First-principles data

Q: What does DFT (r2SCAN) give for NaTi2O4 [I-4m2, no. 119] (remark: the magnetic order is undecided)?
A: The largest atomic moment is 0.47 μB, the magnetisation is 0.15 T, the size of the spin polarisation at Fermi level is 92 % and the lead of parallel spins over the best other order is 2 meV per magnetic atom.

Q: What does PBEsol, harmonic give for KTaS3 [Cmc21, no. 36] (element: K)?
A: The lowest optical phonon at Γ (negative if imaginary) by PBEsol is -42 cm⁻¹, the highest phonon at Γ without the LO shift by PBEsol is 431 cm⁻¹, the lowest phonon among the waves that double the cell (negative if imaginary) by PBEsol is -40 cm⁻¹, the most imaginary phonon (negative, or 0 if there is none) by PBEsol is -42 cm⁻¹ and the top of the phonon spectrum by PBEsol is 431 cm⁻¹.

When CrTaO4 (alloy, P42/mnm) is measured, the shear modulus is 107 GPa and the Young's modulus is 268 GPa.
Q: What does DFT (r2SCAN) give for chromium(III) tantalate [P2/c, no. 13]?
A: The shear modulus is 100 GPa and the Young's modulus is 262 GPa.

Q: What does DFT (PBEsol) give for Zr3CTe [Cmcm, no. 63]?
A: The energy of formation is -0.88 eV per atom.

Experiment gives CdSiP2 (I-42d) a band gap of 2.2 eV.
Q: What does DD-r2SCANH with spin-orbit coupling give for cadmium silicon diphosphide [I-42d, no. 122]?
A: The calculated band gap is 2.06 eV.

Q: What does DFT (PBEsol) give for Heusler LuPd2In?
A: The elastic constant C44 is 59.06 GPa, the Poisson's ratio (Hill average) is 0.357, the longitudinal speed of sound in a polycrystal is 3.967 km/s, the transverse speed of sound in a polycrystal is 1.870 km/s and the elastic Debye temperature is 238.6 K.

Q: What does r2SCAN+rVV10 give for YSc2Se3Cl3 [P2/c, no. 13] (remark: or more)?
A: The hole mass in the heaviest direction is 50 mₑ.

Task: estimate the r2SCAN+U result for Cs3W2F9 [R3m, no. 160].
Answer: density 5.63 g/cm³